Simulation summary

At the r²SCAN+rVV10 level, NbReMo2Se8 [Pmm2, orthorhombic] (under biaxial strain of +3% in the (010) plane, other dimensions fixed) shows a min. optical phonon freq. at Γ (imag. as negative) of 22.11 cm-1.
In experiments on BeGeN2 (Pmc21), the band gap is 4.9 eV (powder, diffuse reflectance). According to HSE06, BeGeN2 [I-42d, tetragonal] has a theoretical minimum direct band gap of 4.52 eV and a theoretical SOC-corrected band gap of 4.45 eV.
According to PBEsol, a neutral Ru vacancy in Ba3Ru2O7 [I4/mmm] (24-atom cell, from the pure elements) (remark: doubtful) has a formation enthalpy of 2.70 eV.
According to r²SCAN+rVV10, Hg2Ru2O7 [Fd-3m, cubic] has a net magnetisation per magnetic atom with non-collinear spins allowed of 0.00 Bohr magnetons.
At the MS1 level, Hf3CoNi2Si3 [P3m1, trigonal] shows a theoretical band-gap energy of 0.00 eV.
At the r²SCAN level, SrZnCr2O8 [R-3] shows a G of 32.3 GPa, a tensile modulus of 82.7 GPa, a Poisson ratio of 0.28, a density of 4.28 g/cc, a bulk modulus (K) of 61.2 GPa and a universal elastic anisotropy index of 0.47.
According to MS0, HfZrInN [P2/c, monoclinic] ((2,2) superlattice) has a N(E) within ~0.4 eV of E_F of 0.382 states/eV per atom.
According to r²SCAN+rVV10, amorphous Sb12In11Te77 (remark: a learned potential made the glass; this method failed its lab check; its conductivities tend to be low) has a 100 K thermal conductivity by the Allen-Feldman (AF) method of 0.138 W/(m K), a 150 K thermal conductivity by the Allen-Feldman (AF) method of 0.143 W/(m K), a 200 K thermal conductivity by the Allen-Feldman (AF) method of 0.145 W/(m K), a 250 K thermal conductivity by the Allen-Feldman (AF) method of 0.146 W/(m K), a 400 K thermal conductivity by the Allen-Feldman (AF) method of 0.147 W/(m K) and a 500 K thermal conductivity by the Allen-Feldman (AF) method of 0.147 W/(m K).
At the r²SCAN level, Rb3Sr3IrO8 [R-3m, rhombohedral] shows a distance between the nearest iridium and oxygen atoms of 1.94 angstrom, a distance between the nearest strontium and oxygen atoms of 2.41 angstrom and a distance between the nearest rubidium and oxygen atoms of 2.87 angstrom.
At the r²SCAN level, BaMgAgGa2 [Imm2, orthorhombic] shows a bulk modulus K of 48 GPa.
According to r²SCAN and r²SCAN+rVV10, Ga2SbAs [I-42d, tetragonal] has a static ε_r of 15.1.
According to PET-OMat-S (machine-learned potential), HgZn2CdSSe3 [Cm, monoclinic] (+1.5% (001) biaxial strain) (remark: without LO-TO splitting) has a highest Γ-point phonon frequency of 248 cm-1.
At the HSE06 level, FeVCl6 [C2/c, monoclinic] shows a theoretical band-gap energy of 2.44 eV.
According to r²SCAN shifted to the HSE06 gap, GdVO4 [P4/nbm, tetragonal] has an absorption threshold for vertical transitions at α = 1 μm⁻¹ of 4.16 eV, a theoretical absorption onset relative to the band gap of 0.34 eV, an absorption threshold for vertical transitions at α = 10 μm⁻¹ of 4.62 eV, a direct absorption coefficient at 589 nm of 0.00 per μm and an ideal solar cell efficiency η (thickness L = 0.5 μm, direct absorption) of 0.0 %.
At the r²SCAN level, Mg12PtIn3 [P4/mmm, tetragonal] shows an electronic density of states N(E_F) with SO coupling of 0.39 per eV per atom.
Experimentally, GeTe (R3m) has a = 4.163 Å (powder X-ray diffraction). According to HSEsol, α-GeTe has a cell length a of 4.142 angstrom and a c lattice constant of 10.710 angstrom.